Simulation summary

| formula | symmetry | case | functional | remark | result | expt. |
|---|---|---|---|---|---|---|
| ZrCo6Zn5 | Cmmm | - | r2SCAN meta-GGA | - | magnetic moment 0.0 μB/atom | - |
| PtCoO2 delafossite | - | shear strain of +2.25% between the [1-100] and [0001] directions | optB86b-vdW | - | theoretical energy band gap 0.0 eV | unstrained PtCoO2 (delafossite 3R, R-3m): band gap 0 eV (metallic, no gap) |
| Ca2Ti2O5Se2 | C2/m | - | r2SCAN meta-GGA | - | modulus of rigidity (G) 41.7 GPa; modulus of elasticity 108 GPa; transverse contraction ratio 0.30; mass density 3.89 g/cm^3; bulk modulus of elasticity 83.5 GPa; universal anisotropy index A^U 2.2 | - |
| Ba3SbO | Pm-3m | - | Eliashberg theory (on r2SCAN's linear response, with PBEsol's spin-orbit correction) | - | electronic heat capacity coefficient calculated with r2SCAN, after any correction for spin-orbit interaction 9.18 mJ/(mol K²); anisotropic Migdal–Eliashberg critical temperature Tc (r²SCAN, SOC-corrected where applicable) 0.3 K; λ 0.42; Tc (isotropic Migdal–Eliashberg) 0.3 K; r2SCAN London penetration depth λL in the clean limit, including any SOC correction 69 nm; intrinsic coherence length ξ0 (r²SCAN, SOC-corrected where applicable) 1852 nm | - |
| Na3ScF7 | Cm | - | HSE06 hybrid DFT | - | theoretical energy band gap 0.0 eV | - |
| SrPtAuSn2 | P4/nmm | - | r2SCAN meta-GGA | - | DOS at EF 0.39 per eV per atom | - |
| Sr4CuAg3Zn2 | Cm | (001) in-plane biaxial strain of +2% | HSE06 hybrid DFT | - | volume per atom 29 Å3/atom | - |
| amorphous Si0.9Nb0.1O2.05 on Si | - | - | dielectric-dependent PBE0 | a learned potential made the glass; this method failed its lab check | theoretical electronic band gap of the insulating layer 8.609 eV | - |
| HgHF | P4/nmm | - | GAM | without LO-TO splitting | ω_max(Γ) 652 cm^-1 | - |
| C17H21BrO | P2_1 | - | r2SCAN+rVV10 | - | magnitude of the Br quadrupole coupling constant 541 MHz; highest pure quadrupole resonance frequency of bromine 271 MHz | - |
| K2UGeO6 | P4_2/m | - | r2SCAN meta-GGA | - | largest ωLO among the polar modes 870 cm^-1 | - |
| LiLa4AuO8 | Cmmm | - | r2SCAN+SOC | - | spin splitting ΔEVB 0.00 meV; valence-band spin-splitting coefficient α 0.00 eV Å; conduction-band spin splitting 0.00 meV; conduction-band spin-splitting coefficient α 0.00 eV Å | - |